DFT results

ZnGeF6 [Fm-3m] by r2SCAN -> stiffness matrix element C$_{11}$ 208 GPa, stiffness matrix element C$_{12}$ 45.5 GPa, stiffness matrix element C$_{44}$ 23.0 GPa
Bi$_{3}$Y$_{4}$As [Cmmm] by r2SCAN+rVV10 -> modulus of rigidity 40.9 GPa, Young's modulus of elasticity 101 GPa, Poisson's ratio 0.24, density 7.47 g/cm3, bulk modulus under hydrostatic loading 65.2 GPa, universal anisotropy index A^U 0.95
SrLaCoO4 [I4mm], at 300 K by r2SCAN+U -> median mean free path (MFP) of heat-conducting phonons 44 nm, median heat-carrier speed 3.4 km/s, median relaxation time τ of the heat carriers 9.8 ps
CuTiSi [Pnma] by r2SCAN with the coupling to phonons -> Sommerfeld coefficient γ (r2SCAN, SOC-corrected where applicable) 5.14 mJ/(mol K²)
Ba2AmSbO6 [R-3] by r2SCAN -> avg. Bader charge (Ba) 1.58 e, avg. Bader charge (Am) 2.06 e, avg. Bader charge (Sb) 3.01 e, avg. Bader charge (O) -1.37 e
MnVBaP$_{2}$ [I$\bar{4}$m2] by r2SCAN (remark: doubtful) -> polycrystalline Poisson's ratio ν (Hill average) 0.255, longitudinal sound speed in the polycrystalline material 4.931 km/s, isotropic aggregate V$_{S}$ 2.829 km/s, elastic Debye temperature θ$_{D}$ 341.4 K
Ti$_{4}$Fe$_{2}$Ba$_{2}$O$_{13}$ [C2/m] by r2SCAN+U -> Pugh's ductility index (B/G) 2.08, P-wave velocity V$_{P}$ 6.94 km/s, transverse wave speed c$_{T}$ 3.75 km/s, Debye-averaged speed of sound 4.19 km/s, characteristic Debye temperature Θ 533 K, glass limit of κ$_{lat}$ 1.5 W/mK
calcium hexafluoroplumbate(IV) (CaPbF$_{6}$) [Fm$\bar{3}$m], at 4 gigapascals by r2SCAN -> lowest zone-centre optic mode frequency (negative when imaginary) -81.56 cm-1, average electronic part of the relative permittivity 1.996, directionally averaged long-wavelength refractive index 1.413, n$_{e}$ − n$_{o}$ 0.000
MoPt2Ni [P4/mmm] by HSE06 -> ΔH$_{f}$ -0.18 eV per atom
AgPS$_{2}$ [R$\bar{3}$], absolute temperature 300 K by r2SCAN -> ω at 50% κ$_{ph}$ accumulation 23 cm-1, ω at 90% κ$_{ph}$ accumulation 35 cm-1
AlPtMn$_{6}$ [Pm$\bar{3}$] by v2-sregTM -> D(E) averaged from about 0.2 eV below to about 0.2 eV above E$_{F}$ 1.034 states/eV per atom, near-E$_{F}$ spin polarization -42.70 %, highest spin moment of any atom 3.446 μB
TiLiSCl$_{3}$ [P$\bar{3}$1m] by rev-vdW-DF2 -> ΔH$_{f}$ -1.74 eV per atom
C$_{9}$H$_{7}$BrCuN$_{3}$O$_{2}$ [P$\bar{1}$] by r2SCAN+rVV10 -> energy offset between the first and second valence bands 0.02 eV
lead(II) titanate (PbTiO$_{3}$) [C2/m] by r2SCAN+rVV10 -> ΔH$_{f}$ -2.48 eV per atom [experiment: PbTiO3 (distorted CaTiO3 type, P4mm): formation enthalpy -286.5 kcal/mol (298 K)]
Sn$_{2}$Ir$_{2}$Ba [I4/mmm] by r2SCAN -> D(E) averaged from about 0.2 eV below to about 0.2 eV above E$_{F}$ 0.285 states/eV per atom
RuMg$_{6}$Te$_{2}$ [P$\bar{6}$2m] by r2SCAN -> electronic density of states at the Fermi level N(E$_{F}$) 0.19 per eV per atom
Na2Pt(OH)6 [P-3] by HSE06 -> high-frequency relative permittivity 2.89, index of refraction (n) 1.70, birefringence 0.134, electronic zero-frequency reflectivity R(0) 0.067, electronic polarizability 12.1 Å³ per formula unit
CrCaKCl$_{6}$ [P$\bar{3}$1c] by r2SCAN+U+rVV10 -> chlorine electric field gradient (V$_{zz}$) 11.3 ×10²¹ V/m², quadrupole asymmetry parameter for chlorine 0.39, Cl quadrupolar coupling magnitude 22.3 MHz, highest NQR transition frequency for Cl 11.4 MHz
Nb$_{3}$TaN$_{4}$ [Cmm2] by SevenNet-l3i5 (machine-learned potential) -> bulk modulus 336 GPa
Pt$_{2}$RhMo [I$\bar{4}$m2] by r2SCAN (remark: metallic, and in good metals electrons carry most of the heat) -> Pugh's ductility index (B/G) 2.28, P-wave velocity V$_{P}$ 5.29 km/s, transverse wave speed c$_{T}$ 2.78 km/s, Debye-averaged speed of sound 3.11 km/s, characteristic Debye temperature Θ 378 K, glass limit of κ$_{lat}$ 1.0 W/mK
Ca2NiTeO6 [P21/c] by HSE06 -> calculated minimum direct band gap 4.21 eV, calculated band gap including spin-orbit coupling 4.21 eV
CsRbI$_{2}$O$_{6}$ [Pm] by PBEsol -> orientationally averaged effective hole mass (harmonic average) 0.684 m0, polycrystalline shear modulus in the Voigt-Reuss-Hill approximation 15.89 GPa, E$_{VRH}$ 39.22 GPa, polycrystalline Poisson's ratio ν (Hill average) 0.234, longitudinal sound speed in the polycrystalline material 3.020 km/s
Ru$_{2}$La$_{3}$Ge$_{3}$ [C2/m] by PBEsol -> D(E) averaged from about 0.2 eV below to about 0.2 eV above E$_{F}$ 0.556 states/eV per atom, polycrystalline shear modulus in the Voigt-Reuss-Hill approximation 34.21 GPa, E$_{VRH}$ 88.91 GPa, polycrystalline Poisson's ratio ν (Hill average) 0.299, longitudinal sound speed in the polycrystalline material 3.934 km/s, isotropic aggregate V$_{S}$ 2.105 km/s
TiCr2 [Fd-3m] by OFR2 -> atomic volume 12.9 Å³/atom [experiment: TiCr2 (P63/mmc): volume 14.05 Å³/atom (diffraction)]